Within r2SCAN meta-GGA, BiHfMg (space group I4/mmm) is found to have an atomic volume of 24.2 A^3/atom.
Within GGA-PBEsol, A15 V3Si (space group Pm-3n) (remark: without LO-TO splitting) is found to have a highest phonon wavenumber at q = 0 (without LO–TO splitting) of 352 cm-1.
calcium tungsten oxide (space group I4_1/a) (gap: HSE06) was studied in the Bethe-Salpeter equation (on r²SCAN's bands), where its BSE-calculated electron–hole binding energy of the lowest-lying spin-singlet exciton equals 1.542 eV, its energy offset ΔE of the lowest optically bright exciton from the lowest singlet state equals 324 meV, its total oscillator strength per unit volume of the lowest-energy bright exciton equals 0.32 per nm³, its first bright exciton's oscillator strength in its most strongly absorbed polarisation equals 1.0 per nm³ and its E(S_1) − E(T_1) equals 249.5 meV.
ZnCu (space group R-3m) was studied in GGA-PBEsol, where its a equals 2.618 Å and its lattice parameter c equals 12.49 Å.
GeClF (space group P2_1/c) (window: 120 400) was studied in r²SCAN+D4, where its dominant Raman peak position (120–400 cm⁻¹ window) equals 301 cm-1, its Raman scattering efficiency of the strongest peak in the 120–400 cm⁻¹ range equals 495.2 10⁻⁹ per cm and steradian, its total Raman efficiency S_tot in the 120–400 cm⁻¹ window without LO lines equals 876.8 10⁻⁹ per cm and steradian, its Raman peak area ratio A(strongest, 120–400 cm⁻¹)/A(total above 50 cm⁻¹) for non-LO modes equals 36 % and its highest Γ-point phonon frequency without LO–TO splitting equals 447 cm-1.
Within r²SCAN+rVV10, Ta2PdSe6 (space group C2/m) is found to have an exfoliation energy normalised by in-plane area of 22.0 meV Å⁻², a depth of the highest occupied state below the vacuum level in an isolated layer of 5.23 eV, a net magnetic moment per unit area of a freestanding monolayer of 0 μB per nm², a theoretical ΔE_g (free-standing 1L − bulk) of 0.00 eV and a vacuum potential step across an isolated monolayer of 0.00 eV.
Within HSE06 hybrid DFT, Cr2GaTlO8 (space group C2/m) is found to have a theoretical lowest direct bandgap of 3.51 eV.
Within r2SCAN meta-GGA, calcium indium sulfide (space group R-3m) is found to have a total magnetic moment per atom of 0.00 μB per atom.
3R-copper(I) aluminate was studied in PET-OMAD-S (machine-learned potential), where its θ_D from elastic constants equals 599.0 K.
Within r²SCAN+rVV10, CsBe4SbAs2 (space group P4/mmm) is found to have an E_form of -0.23 eV/atom.
rock-salt RbH (space group Fm-3m) was studied in r2SCAN meta-GGA, where its atomic volume equals 27.1 A^3/atom. Measurements on RbH (Fm-3m) find a volume of 27.50 Å³/atom (diffraction).
rock-salt RbCl (space group Fm-3m) was studied in GGA-PBEsol, where its bulk elastic modulus equals 17 GPa. As measured, RbCl (Fm-3m) has a bulk modulus of 15.58 GPa (298 K, isothermal).
Within PET-OMAD-S+D3(BJ) (machine-learned potential), a sheet of SnPtS3Se (space group Pm) (2 layers) is found to have a cleavage energy E_cl of 0.71 J/m^2.
MgGaAlTe4 (space group I-4) was studied in r²SCAN+rVV10, where its E_form equals -0.61 eV/atom.
Within PET-OMat, quasi-harmonic to first order (on a structure that the potential relaxed and DFT didn't), AlHo2Li (space group Fm-3m) is found to have a direction-averaged linear CTE at room temperature (MLIP) of 11.6 ×10⁻⁶ K⁻¹, a mean linear thermal expansion coefficient from 300 to 1000 K predicted by a machine-learning potential of 12.2 ×10⁻⁶ K⁻¹, a mean Grüneisen constant at room temperature using a machine-learned force field of 1.01, a lattice thermal expansion coefficient (1/a)(da/dT) at room temperature with an ML potential of 11.6 ×10⁻⁶ K⁻¹, a MLIP-predicted axial thermal expansion coefficient α_b at room temperature of 11.6 ×10⁻⁶ K⁻¹ and a MLIP-predicted c-axis CTE at room temperature of 11.6 ×10⁻⁶ K⁻¹.
Within r²SCAN+U, CaDyV2O6 (space group P-1) (remark: 4f moments left out; the magnetic order is undecided) is found to have a total magnetic moment per atom of 0.00 μB per atom.